Computed values

With DFT-PBEsol, we obtain for GaNiFe2 [F-43m] a net spin moment of 1.19 μB/atom. Experiment gives it a saturation moment per atom of 1.222 μB (inverse Heusler, Hg2CuTi type, SQUID magnetometry).

Calculations on Zn2Ni5Si [I4/mmm] with DFT (r2SCAN) yield a D(EF) of 0.51 per eV per atom.

With DFT-PBEsol, we obtain for barium digermanide [P-3m1] a frequency of the lowest Γ-point optical mode (negative values denote imaginary frequencies) of 104.1 1/cm.

Calculations on K3PmAc2S6 [C2/m] with r2SCAN+rVV10 yield a volume of 29.5 Å³/atom.

Calculations on TaZr3C2N2 [R-3m] with DFT (r2SCAN) yield a stiffness matrix element C11 of 506 GPa, a stiffness matrix element C12 of 136 GPa, a stiffness matrix element C13 of 168 GPa, a stiffness matrix element C33 of 484 GPa, a stiffness matrix element C44 of 203 GPa and a stiffness matrix element C14 of -32.3 GPa.

Calculations on SnAl5W2Hf4 [P2/m] (two solute atoms far from each other) with PET-MAD-S 1.6 (machine-learned potential) yield an E_int of the pair (< 0 for attraction) of 0.063 eV.

Calculations on MgMn5TiP6O24 [P1] with r2SCAN+U yield a stiffness matrix element C45 of 2.4 GPa, a stiffness matrix element C46 of -3.9 GPa and a stiffness matrix element C56 of 7.9 GPa.

Calculations on YPbNaBr6 [P-31c] with r2SCAN+rVV10 yield a ⟨q_Bader⟩(Na) of 0.87 e, a ⟨q_Bader⟩(Pb) of 1.26 e, a ⟨q_Bader⟩(Y) of 2.10 e and a ⟨q_Bader⟩(Br) of -0.71 e.